Calculated properties

We ran DFT-HSE06 on Sc3Am(BO3)4 (space group C2) and found that its computed smallest direct gap is 3.59 eV.

When CuZnRhO4 (space group Imma) is calculated with DFT-HSE06, the computed smallest direct gap is 0.05 eV.

When RbMgAlH6 (space group P3m1) is calculated with r2SCANh, the computed smallest direct gap is 3.93 eV, the computed band-gap energy (incl. SOC) is 3.87 eV, the calculated density is 1.50 g/cc and the formation energy with respect to competing phases is 111 meV/atom.

When K2TlF3 (space group C2/m) is calculated with DFT-HSE06, the computed smallest direct gap is 5.11 eV, the computed band-gap energy (incl. SOC) is 4.75 eV and the computed minimum direct band gap with spin-orbit coupling is 4.94 eV.

We ran DFT-HSE06 on Tl2Sr2O5 (space group Cmc21) and found that its computed smallest direct gap is 2.57 eV and its computed band-gap energy (incl. SOC) is 2.18 eV.

When CH4NaO7P2Sm (space group P21/c) is calculated with DFT-HSE06 (remark: 4f levels left out), the computed smallest direct gap is 7.27 eV.

We ran r2SCANh on Na4SnO4 (sodium orthostannate) (space group P-1) and found that its computed smallest direct gap is 3.59 eV, its calculated density is 3.44 g/cc and its formation energy with respect to competing phases is 27 meV/atom.

When NaGaGeO4 (space group I-4) is calculated with DFT-HSE06, the computed smallest direct gap is 5.33 eV and the computed band-gap energy (incl. SOC) is 5.23 eV.

We ran DFT-HSE06 on Cu2BeGeTe4 (space group I-4) and found that its computed smallest direct gap is 0.99 eV and its computed band-gap energy (incl. SOC) is 0.45 eV.

We ran DFT-r2SCAN on ZrGeF6 (space group Fm-3m) and found that its computed smallest direct gap is 4.85 eV.

When Tl2Tm2PaS6 (space group C2/m) is calculated with r2SCAN+rVV10 (remark: 4f levels left out), the computed smallest direct gap is 0.67 eV and the computed band-gap energy (incl. SOC) is 0.48 eV.

We ran DFT-r2SCAN on krauskopfite (BaSi2O4(OH)2·2H2O) and found that its computed smallest direct gap is 5.87 eV.

We ran DFT-HSE06 on NaAcCoO4 (space group P21/m) and found that its computed smallest direct gap is 3.15 eV and its computed band-gap energy (incl. SOC) is 3.14 eV.

We ran DFT-HSE06 on Na2DyPuO6 (space group R3) (remark: 4f levels left out) and found that its computed smallest direct gap is 3.33 eV.

When NaInO2 (R-3m) is measured, the band gap is 3.9 eV (rhombohedral delafossite, powder, diffuse reflectance spectroscopy) and the band gap is 3.9 eV (powder). We ran GW (G₀W₀@r2SCAN) on NaInO2 (sodium indate) (space group R-3m) and found that its computed smallest direct gap is 4.31 eV, its quasiparticle renormalization factor Z at the VBM is 0.76, its Z factor at the conduction band edge is 0.84, its computed band-gap energy (incl. SOC) is 4.23 eV and its computed minimum direct band gap with spin-orbit coupling is 4.31 eV.

We ran DFT-r2SCAN on TlPO3 (thallium(I) metaphosphate) (space group P21/c) and found that its computed smallest direct gap is 4.51 eV and its computed band-gap energy (incl. SOC) is 4.09 eV.